Experimentally, PtO2 (P-3m1) has a band gap of 1.3 eV (film, optical). When rhombohedral PtO$_2$ (#166) is calculated with HSE06, the calculated lowest direct bandgap is 3.62 eV, the calculated band gap with SOC is 3.03 eV and the calculated min. direct gap (incl. SOC) is 3.62 eV.

When SrZrP2O8 (P-3m1) is calculated with HSE06, the lowest zone-centre optic mode frequency (negative when imaginary) is -54.17 cm-1.

When orthorhombic CmTiMoO$_6$ (#33) is calculated with r2SCAN+U, the atomic volume is 12 A^3/atom.

We ran r2SCAN on trigonal NaAgCu$_2$Se$_2$ (#164) and found that its highest Cu NQR frequency is 19.8 MHz, its principal EFG component V$_{zz}$ at the Se site is -2.52 ×10²¹ V/m² and its EFG asymmetry parameter η at the Se site is 0.00.

We ran r2SCAN+rVV10 shifted to the HSE06 gap on orthorhombic CsCeCuS$_3$ (#63) and found that its calculated onset–gap separation (E$_{onset}$ − E$_{gap}$) is 0.18 eV, its lowest photon energy with direct absorption coefficient α$_{dir}$ ≥ 10 μm⁻¹ is 2.25 eV, its optical absorption coefficient for vertical transitions at a wavelength of 589 nm is 3.8 per μm and its ideal solar cell efficiency η (thickness L = 0.5 μm, direct absorption) is 20.5 %.

When V2O5 (Cc) is calculated with r2SCAN, the calculated nonpolar reference bandgap is 1.29 eV.

We ran r2SCAN on the (116) facet of PrPd₂As₂ (praseodymium palladium arsenide) (I4/mmm, tetragonal) and found that its E$_{vac}$ − E$_F$ is 3.8 eV.

We ran HSE06 on Zr on Y's site next to a vacancy of Y in cubic Y2O3 (Ia-3) (remark: the host may rearrange around Zr_Y–v_Y(+2); the host may rearrange around Zr_Y–v_Y(+1)) and found that its (+/2+) thermodynamic transition level above the valence band edge is 0.67 eV and its (+/2+) thermodynamic transition level below the conduction band edge is 4.99 eV.

When the cuprite Cu$_2$O(110)/cubic FeSi(110) heterojunction is calculated with r2SCAN+rVV10 with HSE06 band edges, the valence band offset (Cu$_2$O relative to FeSi) is -0.464 eV and the conduction band offset (Cu$_2$O relative to FeSi) is 0.0328 eV.

We ran HSE06 on tetragonal AgCu$_2$AsO$_4$ (#121) (remark: doubtful: it relaxed to a cell whose proportions differ from the given one's by over 8%) and found that its formation energy from the elements is -0.7 eV per atom.

We ran G0W0@HSE06 on orthorhombic MgFeVO$_4$ (#74) (start: HSE06) and found that its G0W0 quasiparticle band gap with an HSE06 starting point is 2.46 eV, its minimum spin-conserving direct band gap (HSE06+G0W0) is 2.52 eV, its energy separation between spin-up and spin-down conduction band minima from one-shot GW on HSE06 is 1.20 eV and its VBM exchange splitting ΔE$_{ex}$ (G₀W₀/HSE06) is 2.21 eV.

We ran PET-OMAD-S+D3(BJ) (machine-learned potential) on hexagonal Ba$_2$SrCl$_6$ (#189) and found that its lowest zone-centre optic mode frequency (negative when imaginary) is 61.95 cm-1.

We ran r2SCAN on orthorhombic Ti$_2$RhIr$_5$ (#38) and found that its mean atoms-in-molecules (AIM) charge on Ti is 1.62 e, its mean atoms-in-molecules (AIM) charge on Rh is -0.32 e and its mean atoms-in-molecules (AIM) charge on Ir is -0.58 e.

We ran r2SCAN on tetragonal AgMg$_2$AlS$_4$ (#121) (remark: signs depend on the cell's orientation) and found that its piezoelectric stress coefficient e$_{14}$ is -0.29 C/m² and its piezoelectric stress coefficient e$_{36}$ is -0.23 C/m².

We ran vdW-DF2 on tetragonal HfNi$_4$Zn$_2$Ge (#123) and found that its N(E) within ~0.2 eV of E$_F$ is 0.673 states/eV per atom.

We ran r2SCAN+rVV10 on orthorhombic ScZrO$_2$N (#73) and found that its shear modulus is 91 GPa and its Young's modulus E is 236 GPa.

We ran HSE06 on triclinic RbKNp$_2$Cl$_8$ (#2) and found that its calculated lowest direct bandgap is 3.76 eV.

When tetragonal CmFePO (#129) is calculated with r2SCAN, the number of electrons in occupied 3p states per P atom is 3.9, the barycentre of the filled part of the P 3p band referenced to the Fermi energy is -3.99 eV, the number of electrons in occupied 2p states per O atom is 4.7 and the barycentre of the filled part of the O 2p band referenced to the Fermi energy is -4.64 eV.

We ran SCAN+rVV10 on hexagonal BaZnOTe (#186) and found that its hole effective mass (harmonic mean over directions) is 0.347 m_0.

When triclinic SrSbVO$_5$ (#2) (-1% biaxial strain in the (100) plane) is calculated with HSE06, the distance from vanadium to the furthest atom in its first coordination sphere is 1.753 Å and the (100) out-of-plane strain is 0.407 %.

When cubic AlCrF$_6$ (#225) is calculated with r2SCAN+U shifted to the HSE06 gap, the lowest photon energy with direct absorption coefficient α$_{dir}$ ≥ 10 μm⁻¹ is 6.93 eV, the optical absorption coefficient for vertical transitions at a wavelength of 589 nm is 0.00 per μm and the ideal solar cell efficiency η (thickness L = 0.5 μm, direct absorption) is 0.0 %.

When hexagonal Y$_6$CoBi$_2$ (#189) is calculated with r2SCAN+rVV10, the N(E$_F$) is 0.55 per eV per atom.

When stannite Cu$_2$CdSiTe$_4$ (#121) (temperature: 600, bands: hse06, doping: 19) is calculated with Boltzmann transport at a constant relaxation time (r2SCAN's bands fitted to HSE06's, with spin-orbit coupling), the p-type Seebeck coefficient S (10¹⁹ cm⁻³, 600 K, CRTA) is 341 μV/K, the transport effective mass at a hole density of 10¹⁹ cm⁻³ and 600 K is 0.47 m_0, the Fermi surface complexity factor at a hole concentration of 10¹⁹ cm⁻³ and 600 K is 1.8, the p-type PF_max (600 K, τ = 10 fs) is 16.2 μW/(cm K²), the (S²σ)_max for hole doping along the highest-PF axis (CRTA, τ = 10 fs, T = 600 K) is 16.4 μW/(cm K²) and the p-type power factor anisotropy at 600 K (best-axis peak over worst-axis value at the same doping) is 1.0.

When Mn2FeZnN (P4/mmm) is calculated with r2SCAN, the orbital-resolved DOS at E$_F$ for Mn 3d (eV⁻¹ per Mn atom) is 0.25, the orbital-resolved DOS at E$_F$ for Fe 3d (eV⁻¹ per Fe atom) is 0.29, the orbital-resolved DOS at E$_F$ for Zn 3d (eV⁻¹ per Zn atom) is 0.005 and the orbital-resolved DOS at E$_F$ for N 2p (eV⁻¹ per N atom) is 0.053.